{"compound": "rhombohedral NZP", "space_group": "R-3c", "lab value": "volume = 14.15 Å³/atom (diffraction)", "method": "r2SCAN+rVV10", "cell volume per atom [Å3/atom]": 14.1}
{"compound": "orthorhombic Ti2Zn3In3", "space_group": "Pmmm", "method": "r2SCAN", "L* (CIELAB colour)": 76, "a* value": 1, "b* value": 9, "chroma C*": 9}